compound & symmetry & system & functional & remark & result & lab value \\
\hline
Ti6IrPt intermetallic & Pm-3 & - & r2SCAN meta-GGA & - & Curie Weiss temperature 109 K & - \\
BaCaPtAl intermetallic & R3m & - & r2SCAN+rVV10 & - & mean Bader charge (Ba) 0.88 e; mean Bader charge (Ca) 0.98 e; mean Bader charge (Pt) -3.06 e; mean Bader charge (Al) 1.20 e & - \\
Pd9AgSn2 intermetallic & P4/mmm & C_i^×, 24-atom cell & DFT-LDA & - & density of states within about 0.4 eV of the Fermi level 0.546 states/eV per atom & - \\
ordered SnS1.2Se0.8 & C2/m & isolated sheet, 1 layer & rVV10 & - & cleavage energy 0.4 J/m2 & - \\
Ta2Fe2LaSr3O12 & P1 & - & HSE06 hybrid DFT & - & sizes of the largest moments within atomic spheres (Fe) 4.06 μB & - \\
(100) antiperovskite AlLa3N surface & Pm-3m & LaAl-terminated, with La2N beneath & r2SCAN+rVV10 & - & work function 2.8 eV & - \\
Cs2SrCoF6 & Fm-3m & - & r2SCAN+U & - & calculated band gap 4.0 eV & - \\
ZrTiSi4 & Amm2 & - & WC & - & density of states within about 0.2 eV of the Fermi level 0.238 states/eV per atom & - \\
2H-BaMnO3 & P63/mmc & - & harmonic phonons (r2SCAN+U, with PBEsol+U's Born charges) & - & lowest optical phonon at Γ (negative if imaginary) by r2SCAN+U 20 cm⁻¹; highest phonon at Γ without the LO shift by r2SCAN+U 668 cm⁻¹; lowest phonon among the waves that double the cell (negative if imaginary) by r2SCAN+U -28 cm⁻¹; most imaginary phonon (negative, or 0 if there is none) by r2SCAN+U -28 cm⁻¹; top of the phonon spectrum by r2SCAN+U 686 cm⁻¹ & highest zone-centre phonon = 663 cm⁻¹ (powder, 300 K, IR reflectivity) \\
strontium lutetium oxide (SrLu2O4) & Pnma & at 300 K & r2SCAN meta-GGA & - & lattice thermal conductivity (a) 4.2 W/(m K); lattice thermal conductivity (b) 10 W/(m K); lattice thermal conductivity (c) 3.9 W/(m K) & - \\
Zn3Al2O6 & R3m & - & PET-OMat-S (machine-learned potential) & - & elastic constant C44 49.62 GPa; Poisson's ratio (Hill average) 0.351; longitudinal speed of sound in a polycrystal 6.970 km/s; transverse speed of sound in a polycrystal 3.338 km/s; elastic Debye temperature 504.5 K & - \\
gold silver antimonide (Au5AgSb) & P4/mmm & - & DFT (PBEsol) & - & density of states within about 0.4 eV of the Fermi level 0.361 states/eV per atom & - \\
magnesium silver antimonide (Mg2Ag8Sb) & C2/m & - & r2SCAN meta-GGA & - & states at Fermi level with spin-orbit coupling 0.29 per eV per atom & - \\
thallium nickel plutonium chloride (TlNiPuCl6) & P-31c & - & r2SCAN+U & - & sizes of spin moments (with spin-orbit coupling, Ni) 1.68 μB; sizes of spin moments (with spin-orbit coupling, Pu) 4.56 μB & - \\
Y6SbAs3Se2 & C2/m & - & r2SCAN+rVV10 & - & mean interband ε2 from 800 to 2500 nm 1.5 & - \\
yttrium sulfide (YS2) & P-1 & - & SevenNet-0+D3(BJ) (machine-learned potential) & - & bulk modulus 71 GPa & - \\
CaSr2TeO6 & R-3 & - & r2SCAN meta-GGA & - & density 5.22 g/cm³ & - \\
olivine-type Al2MgS4 & - & Eu_Mg & HSE06 hybrid DFT & - & transition level above valence band (+1/0) 1.39 eV; transition level below conduction band (+1/0) 2.67 eV & - \\
Pd6Ba2SbAs & R-3m & - & r2SCAN meta-GGA & - & mean Bader basin volume (Ba) 27.6 Å³; mean Bader basin volume (Pd) 22.1 Å³; mean Bader basin volume (Sb) 24.1 Å³; mean Bader basin volume (As) 17.8 Å³ & - \\
lanthanum nickel germanide (La2Ni3Ge) & P-6m2 & +0.5% biaxial strain in the (0001) plane & HSE06 hybrid DFT & - & lowest optical phonon at the zone centre (negative if imaginary) 71.21 cm⁻¹ & - \\
silver zinc gallium selenide (AgZn2GaSe4) & I-42m & V_Ga, in the growth that favours it most & r2SCAN with HSE06 band edges & further charges may be stable & formation energy with Fermi level in mid gap 1.79 eV & - \\
CdSiP2 & I-42d & -1.5% biaxial strain in the (001) plane, other dimensions held & DFT (PBEsol) & - & calculated band gap 1.3 eV & unstrained CdSiP2 (chalcopyrite, I-42d): band gap = 2.2 eV (298 K) \\
Y12Co6Sb & Im-3 & - & r2SCAN meta-GGA & - & states at the Fermi level per eV per atom of its element (Y 4d) 0.52; states at the Fermi level per eV per atom of its element (Co 3d) 0.34; states at the Fermi level per eV per atom of its element (Sb 5s) 0.006; states at the Fermi level per eV per atom of its element (Sb 5p) 0.093 & - \\
rubidium neptunium oxide (Rb6NpO6) & R-3 & - & r2SCAN meta-GGA & - & distance to the next valence band of its spin 0.88 eV; distance to the valence top of the other spin 0.83 eV & - \\
C9H7N3 & P-1 & - & r2SCAN+rVV10 & - & energy of formation 0.1 eV/atom & - \\
AgAs2F12 & P-1 & - & r2SCAN+rVV10 shifted to the HSE06 gap & - & refractive index at long wavelengths 1.54; electronic permittivity 2.36; refractive index at 589 nm 1.56; birefringence at long wavelengths 0.104; birefringence at 589 nm 0.128; Abbe number 26 & - \\
Mg3Hf3Ni5Pd intermetallic & Cmm2 & - & DFT (PBEsol) & - & density of states within about 0.4 eV of the Fermi level 0.613 states/eV per atom; shear modulus (Hill average) 47.04 GPa; Young's modulus (Hill average) 122.8 GPa; highest zone-centre vibration of the computed cell 283.2 cm⁻¹; energy of mixing from MgHfPd2 and MgHfNi2 in the P4/mmm structure 2.842 meV/atom; Poisson's ratio (Hill average) 0.305 & - \\
Na2FeF5 & C2/c & - & Boltzmann equation in r2SCAN+U & without scattering by spins & ratio of the best direction's lattice thermal conductivity to the worst's at 300 K by the Boltzmann equation in r2SCAN+U 1.55; lattice thermal conductivity in its worst direction at 300 K by the Boltzmann equation in r2SCAN+U 1.27 W/(m K); mean lattice thermal conductivity at 300 K by the Boltzmann equation in r2SCAN+U 1.51 W/(m K); mean lattice thermal conductivity in r2SCAN+U at 300 K in grains of 20 nm 1.21 W/(m K) & - \\
barium gallium arsenide (Ba3GaAs3) & Pnma & - & r2SCAN+rVV10 & - & elastic constant (C44) 16.3 GPa; elastic constant (C55) 20.1 GPa; elastic constant (C66) 16.1 GPa & - \\
Sr2Pt & C2/m & - & r2SCAN+rVV10 & - & states at Fermi level with spin-orbit coupling 0.45 per eV per atom & - \\
rubidium titanium oxide (RbTi4O8) & Cm & - & r2SCAN+U & - & mean electron mass 4.00 m_e & - \\
MgScIrPb intermetallic & F-43m & - & PET-OMat-S (machine-learned potential) & - & volume 19 Å³/atom & - \\